Rh
Electron affinity: 1.14 eV

Ar
Electron affinity: no stable anion

Nd
Electron affinity: 0.097 eV

Pt
Electron affinity: 2.13 eV

Ge
Electron affinity: 1.23 eV

Bi
Electron affinity: 0.94 eV

Pb
Electron affinity: 0.36 eV

Sr
Electron affinity: 0.052 eV

Li
Electron affinity: 0.62 eV

Sb
Electron affinity: 1.05 eV